First-principles data

Ca7Ge3P2 in Cmmm, #65 by r2SCAN meta-GGA → density 2.59 g cm⁻³, E_compound − E_competing phases 316 meV per atom, cohesive energy per atom 3.42 eV atom⁻¹, electronic DOS g(EF) 0.24 per eV per atom
AlSb in F-43m, on the r2SCAN+rVV10 structure by QSGW → calculated bandgap 2.22 eV; vs expt.: band gap 1.58 eV (indirect)
NpAl2 in Fd-3m by r2SCAN meta-GGA → lightness in the CIE L*a*b* color space 81, CIELAB a* 1, b* 1, metric chroma C*ab 1
Cs3AuSn4 in P-4m2, (100) surface by r2SCAN meta-GGA (remark: may be polar) → surface energy 0.32 J m⁻²
Cu2CrTe4 in P-42m by r2SCAN + spin-orbit coupling → local orbital moment on Cr for spin quantisation along the c axis -0.025 Bohr magnetons, Cr orbital moment for magnetization along the a axis -0.016 Bohr magnetons
CsAcSiSe4 in P21/m, #11 by r2SCAN+rVV10 → Si–Se nearest-neighbor distance 2.24 Å, Ac–Se nearest-neighbor distance 3.12 Å, Cs–Se nearest-neighbor distance 3.64 Å
InCrO4F in C2/m, #12 by r2SCAN meta-GGA → O 2p orbital occupancy per atom 4.7, mean energy of the filled oxygen 2p states measured from the valence band edge -1.99 eV, F 2p orbital occupancy per atom 5.5, mean energy of the filled fluorine 2p states measured from the valence band edge -2.46 eV
La4NS3Cl3 in P63mc by r2SCAN meta-GGA → rms displacement of Cl along c at 298 K 0.137 Å, rms displacement of Cl perpendicular to c at 298 K 0.132 Å
YPd3(100) [Pm-3m]/CaHI(001) [P4/nmm] interface by r2SCAN+rVV10 (remark: this method failed a lab check: work of separation) → W_sep 0.72 J m⁻²
Ru0.25Ge0.75O2 in P42/mnm, random alloy by HSE06 hybrid DFT → calculated bandgap 2.24 eV
Hf4NbN5 in I4/m by r2SCAN meta-GGA → average Bader volume per Hf atom 10.8 Å^3, average Bader volume per Nb atom 12.8 Å^3, average Bader volume per N atom 11.7 Å^3
chalcopyrite silver indium diselenide by DFT-LDA → bulk modulus K 64 GPa; vs expt.: bulk modulus 42 GPa (chalcopyrite)
K2Ba3I8 in C2/m, #12 by r2SCAN+rVV10 → average Bader volume per K atom 23.9 Å^3, average Bader volume per Ba atom 29.5 Å^3, average Bader volume per I atom 60.6 Å^3
Sc4SnBiO in Cmcm, #63 by r2SCAN meta-GGA → zz component of the Sn electric-field-gradient tensor in its principal axis system -1.91 ×10²¹ V/m², EFG asymmetry (Sn) 0.83, zz component of the Bi electric-field-gradient tensor in its principal axis system -4.61 ×10²¹ V/m², EFG asymmetry (Bi) 0.37, size of the Bi NMR quadrupolar coupling CQ 47.1 MHz, Bi NQR frequency ν_NQR (highest line) 7.76 MHz
La2Zn3 in P-3m1, #164 by GGA-PBEsol → bulk resistivity at room temperature 82.0 uOhm cm
Ba5Ta4O15(0001) [P-3m1]/Si(111) [Fd-3m] by r2SCAN+rVV10 with HSE06 band edges → VBM of Ba5Ta4O15 relative to Si -1.55 eV, CBM of Ba5Ta4O15 relative to Si 1.68 eV
Nb6CrRu5 in Cmmm, #65 by r2SCAN meta-GGA → Drude plasma energy ħΩ_p 3.78 eV, root-mean-square Fermi velocity 2.88 ×10⁵ m/s, λ × ρ0 11.2 ×10⁻¹⁶ Ω m², lowest plasma frequency ωp 2.98 eV, maximum Drude plasma frequency 4.25 eV, product of resistivity and electron mean free path along the most favourable axis 9.07 ×10⁻¹⁶ Ω m²
SrRh2O4 in Pmmn, (011) surface, ending in half a plane of O over Sr, from the bulk band edges by r2SCAN meta-GGA → E_vac − E_VBM 4.55 eV
Sn26.3In5.3Zn3.9O64.5 glass by r2SCAN+rVV10 (remark: a learned potential made the glass) → 300 K min. thermal conductivity (Cahill-Pohl) 0.96 W/(m·K), κ_min (Cahill-Pohl, high-T limit) 1.1 W/(m·K), longitudinal sound speed cL 5.21 km s⁻¹, shear-wave velocity VS 2.66 km s⁻¹
MnNiCu2 in I4/mmm, #139 by GGA-PBEsol → lowest optical-branch frequency at the BZ center (negative for an imaginary mode) 182.8 1/cm
MgAu3 in Cmcm, #63 by r2SCAN meta-GGA → average Bader volume per Mg atom 5.6 Å^3, average Bader volume per Au atom 21.1 Å^3
RaNiF4 in Cmc21, #36 by r2SCAN+U → VB1–VB2 splitting in the spin channel of the VBM 0.00 eV
Ho2OsB6 in Pbam, #55 by r2SCAN meta-GGA → unscreened intraband plasma energy 1.71 eV, lowest unscreened intraband plasma energy over electric-field directions 1.26 eV, lowest plasmon excitation energy 20.50 eV, absorptance averaged over the solar spectrum in the opaque limit 56 %, luminous transmittance of a 10 nm thick film 27 %, spectral extent of optical hyperbolicity 0.00 eV
silver ditungstate (Ag2W2O7) in P-1, #2 by r2SCAN meta-GGA → volume per atom 13.7 A^3/atom; vs expt.: volume 13.88 Å³/atom (diffraction)